First-principles data

r2SCAN+rVV10 predicts that MgCaBaSb2 in Cmc21, orthorhombic has an E_above_hull of 0.0 meV/atom, a cohesive energy (E_coh) of 3.53 eV/atom, a volumetric mass density of 4.47 g/cm^3 and a DFT+SOC formation energy of -1.166 eV/atom. GGA-PBEsol predicts that WV4 in I4/m, tetragonal has a lowest optical-branch frequency at the BZ center (negative for an imaginary mode) of 174.9 1/cm. r²SCAN gives Au2AgCu in Pmm2, orthorhombic an average imaginary part of the interband relative permittivity (800–2500 nm) of 25. r2SCAN+rVV10 shifted to the HSE06 gap gives NH4CsI2 in I41/amd, tetragonal a static refractive index n(0) of 1.71, an electronic part of the relative permittivity (εel) of 2.93, a real part of the complex refractive index at 589 nm of 1.75, a Δn (long-wavelength limit) of 0.013, a birefringence at 589 nm of 0.013 and an Abbe value of 26. HSE06 + spin-orbit coupling gives hole transport in Sc2GeTe4 in C2/m, monoclinic a S (600 K, doping 1e+18 cm⁻³) of 540 uV/K, a S (600 K, doping 1e+19 cm⁻³) of 364 uV/K, a S (600 K, doping 1e+20 cm⁻³) of 187 uV/K and a S (600 K, doping 1e+21 cm⁻³) of 74 uV/K. the study of doping limits (r2SCAN, against HSE06's band edges) predicts that cadmium thiogermanate in Cc, monoclinic has an n-type doping limit (E_CBM − EF) of -0.09 eV, a p-type pinning level E_pin − E_VBM of 0.82 eV and a lower of the two doping limits, each measured into the gap from its band edge of -0.09 eV. HSE predicts that SnGe2 in Imma, orthorhombic has a N(E) within ~0.2 eV of EF of 0.019 states/eV per atom. r2SCAN+U gives VAs3O9 in Cc, monoclinic an E_above_hull of 34 meV/atom and a volumetric mass density of 3.91 g/cm^3. r²SCAN gives Sr(AsF6)F in P-1 an electron band mass of 1.00 m_e. HSE predicts that a H_i center in Ir2GaBiS6 in P21/m, monoclinic has a (+/−) CTL above the VBM of 1.09 eV and a (+/−) CTL below the CBM of 0.56 eV. r²SCAN gives ZnCu2Pd in P4/mmm, tetragonal an electron occupation of the 4d subshell per palladium atom of 9.5, a band center ε_4d − EF of occupied Pd states of -3.47 eV, an electron occupation of the 3d subshell per copper atom of 9.8, a band center ε_3d − EF of occupied Cu states of -2.93 eV, an electron occupation of the 3d subshell per zinc atom of 10 and a band center ε_3d − EF of occupied Zn states of -7.57 eV. r²SCAN predicts that Al2Ru2Sc in I4/mmm, tetragonal has a net magnetic moment μ of 0.00 Bohr magnetons per atom. r²SCAN predicts that chalcopyrite In0.5Ga0.5As has a volumetric mass density of 5.453 g/cm^3, an average nearest-neighbor distance of 2.507 Å, a length of lattice vector a of 5.899 Å, a c lattice constant of 11.70 Å and an average distance from the As site to its 4 nearest neighbors of 2.551 Å. r²SCAN gives IrRu6V5 in Immm, orthorhombic an ε2 at 0.5 eV excluding the intraband (Drude) term of 68, an ε2 at 0.75 eV excluding the intraband (Drude) term of 61, an ε2 at 1 eV excluding the intraband (Drude) term of 53, an ε2 at 1.25 eV excluding the intraband (Drude) term of 48, an ε2 at 1.5 eV excluding the intraband (Drude) term of 50 and an ε2 at 2 eV excluding the intraband (Drude) term of 50. HSE predicts that sodium trihydrogen selenite in P21/c, monoclinic has a calculated minimum direct energy gap of 5.78 eV and a calculated SOC-corrected band gap of 5.73 eV. Experiment gives it an optical gap of 4.9 eV (single crystal, 298 K, approximate value, optical absorption edge) and an optical gap of 4.95 eV (α, single crystal, 293 K, optical absorption edge). r2SCAN+rVV10 predicts that copper dinitrate in P-1, triclinic has a F_vib including zero-point energy at 50 K of 105 meV/atom, a F_vib including zero-point energy at 100 K of 103 meV/atom, a F_vib including zero-point energy at 200 K of 94 meV/atom, a F_vib including zero-point energy at 298 K of 80 meV/atom and a F_vib including zero-point energy at 1000 K of -142 meV/atom. r²SCAN predicts that ScZr3Mn8 in Cm has an elastic stiffness constant C44 of 71.1 GPa, an elastic stiffness constant C55 of 70.3 GPa, an elastic stiffness constant C66 of 69.6 GPa, an elastic stiffness constant C15 of 8.3 GPa, an elastic stiffness constant C25 of -3.2 GPa and an elastic stiffness constant C35 of -0.2 GPa. r2SCAN with HSE06 band edges predicts that a Be_B center in Bi3TeO9B in P63, hexagonal (remark: further charges may be stable) has a (+/−) CTL above the VBM of 0.65 eV and a (+/−) CTL below the CBM of 3.38 eV. r²SCAN predicts that AlZnPd in I4mm, tetragonal has a principal component of the electric field gradient at the palladium site of -4.36 ×10²¹ V/m², an electric field gradient asymmetry η at the palladium nucleus of 0.00, a Pd quadrupolar coupling magnitude of 69.5 MHz, a highest-frequency Pd NQR line of 20.9 MHz, a principal component of the electric field gradient at the zinc site of -2.71 ×10²¹ V/m² and an electric field gradient asymmetry η at the zinc nucleus of 0.00. r²SCAN predicts that Sc2MnBaS5 in P21/m, monoclinic has a formation energy of -2.01 eV/atom. MS0 gives ScAgCd2 in Fm-3m a volume of 19.5 Å³/atom. MACE-MPA-0 (machine-learned potential) predicts that Ru3P2 in P-3m1, trigonal has a Voigt–Reuss–Hill shear modulus of 78.22 GPa, a Hill-averaged Young's modulus of 212.6 GPa, a stiffness matrix element C11 of 367.6 GPa, a stiffness matrix element C12 of 234.6 GPa, a stiffness matrix element C13 of 190.7 GPa and a stiffness matrix element C33 of 311.3 GPa. HSE gives a (0001)-oriented surface of diantimony tritelluride in P-3m1, trigonal (terminated by Te over Sb, from the bulk band edges) an E_vac − E_VBM of 4.75 eV. HSE06 + spin-orbit coupling gives AgHg2InS4 in I-42m a 600 K conductivity-to-relaxation-time ratio (undoped) of 0.00068 ×10¹⁸ per Ω m s and a 900 K conductivity-to-relaxation-time ratio (undoped) of 0.024 ×10¹⁸ per Ω m s. r2SCAN+D3 gives tetragonal iron hemiboride a spin magnetic moment of Fe of 2.42 μB. In the lab, it shows an ordered moment of 1.9 μB (tetragonal CuAl2-type, for Fe). r2SCAN+rVV10 predicts that Sc10O6Se9 in C2/m has a calculated energy band gap of 1.13 eV. PBEsol+D3(BJ) gives SnInTlZnP4 in I-4, tetragonal a formation energy of -0.05 eV/atom. r2SCAN+U predicts that SrGe2VO7 in C2, monoclinic has a Ge quadrupolar coupling magnitude of 45.6 MHz, a highest-frequency Ge NQR line of 7.51 MHz, a principal component of the electric field gradient at the vanadium site of 1.44 ×10²¹ V/m², an electric field gradient asymmetry η at the vanadium nucleus of 0.46, a V quadrupolar coupling magnitude of 1.80 MHz and a highest-frequency V NQR line of 0.378 MHz. r²SCAN gives Ru3Co3ScP4 in P-6m2, hexagonal a distance between the nearest cobalt and phosphorus atoms of 2.20 Å, a distance between the nearest ruthenium and phosphorus atoms of 2.28 Å and a distance between the nearest scandium and phosphorus atoms of 2.77 Å. PET-OMat-S (machine-learned potential) predicts that Pt2AgGa2 in P-3m1 has a formation energy of -0.40 eV/atom. r²SCAN predicts that CdHoLiP2 in P3m1, trigonal has a formation energy of -1.06 eV/atom. r2SCAN+rVV10 predicts that BiMg2 in P4/nmm, tetragonal has a volume of 25.4 Å³/atom.